Computed values

When RbYGeS4 (P21/m) is calculated with r2SCAN+rVV10 (remark: elastically unstable), the elastic tensor component C11 is 78.2 GPa, the elastic tensor component C12 is 14.4 GPa, the elastic tensor component C13 is 12.3 GPa, the elastic tensor component C22 is 63.8 GPa, the elastic tensor component C23 is 8.0 GPa and the elastic tensor component C33 is 48.8 GPa.
When α-Al(110)/cubic LaPb3(110) is calculated with r2SCAN+rVV10, the ideal work of separation (W_sep) is 1.53 J/m2, the shortest interatomic distance across the interface is 2.81 angstrom and the junction contact potential is 0.971 eV.
We ran DFT-r2SCAN on spinel MgV2O4 (Fd-3m) and found that its volume per atom is 10.6 Å³/atom. Measurements on it find a volume of 10.66 Å³/atom (diffraction).
We ran DFT-r2SCAN on Y10Al3Sb3 (P-62m) and found that its elastic tensor component C11 is 137 GPa, its elastic tensor component C12 is 39.5 GPa, its elastic tensor component C13 is 30.1 GPa, its elastic tensor component C33 is 105 GPa and its elastic tensor component C44 is 43.2 GPa.
When BaZn2GeGa (I4mm) is calculated with DFT-PBEsol, the intrinsic resistivity at 300 K is 24.5 μΩ-cm.
When In3Ga2As2Sb3 (R3m) is calculated with GAM, the min. optical phonon freq. at Γ (imag. as negative) is 30.24 cm^-1.
When the (301) facet of Sc5O2N3 (C2/m) is calculated with DFT-r2SCAN, the E_vac − EF is 1.44 eV.
We ran DFT-PBEsol on Y3ZrRh4 (P4/mmm) ((001)-plane biaxial strain: -2%) and found that its ⟨σ∥⟩ (tension positive) is -4.074 GPa.
We ran r2SCAN+U on KEuVO4 (Cmcm) and found that its mean local plus induced spin moment per Eu atom is 6.99 μ_B.
We ran DFT-r2SCAN on Mo2Co21B6 (Fm-3m) and found that its density is 8.81 g/cm^3, its energy above the lowest-energy combination of other phases is 31 meV/atom, its E_coh is 5.22 eV per atom and its DOS at the Fermi level is 0.76 per eV per atom.
When BaBiAsO6 (P312) is calculated with DFT-r2SCAN, the energy above the ground-state hull is 106 meV/atom, the E_coh is 4.37 eV per atom, the density is 6.15 g/cm^3 and the formation energy per atom including spin-orbit coupling is -1.629 eV per atom.
We ran DFT-HSE06 on Rb2SrSn2Se4 (C2/m) and found that its calculated minimum direct energy gap is 1.267 eV.
When AlZrSbO6 (P42nm) is calculated with DFT-r2SCAN, the electron Fröhlich coupling constant is 2.55, the electron polaron binding energy is 210 meV, the polaron effective mass m*p (electron) is 1.6 m_0, the hole Fröhlich coupling constant is 3.31, the polaron binding energy for holes is 277 meV and the effective mass of the hole polaron is 3.6 m_0.
When CaCl2·2H2O (Pbcn) is calculated with r2SCAN+rVV10, the ratio of bulk modulus to shear modulus is 2.12, the longitudinal sound velocity vL is 3.88 km/s, the transverse speed of sound is 2.09 km/s, the average sound velocity is 2.33 km/s, the ΘD is 287 K and the minimum lattice thermal conductivity is 0.77 W/m·K.
When Na2Ta4O11 (R-3c) (on the r2SCAN structure) is calculated with G0W0@PBE, the calculated direct band gap is 5.29 eV. Experiment gives it a smallest direct gap of 4.5 eV (powder, UV-vis diffuse reflectance).
We ran DFT-r2SCAN on VCrMn2 (Fm-3m) and found that its bare plasma frequency ωpl is 4.89 eV, its RMS Fermi velocity is 6.57 ×10⁵ m/s, its λ × ρ0 is 14.0 ×10⁻¹⁶ Ω m² and its transport spin polarisation is 100 %.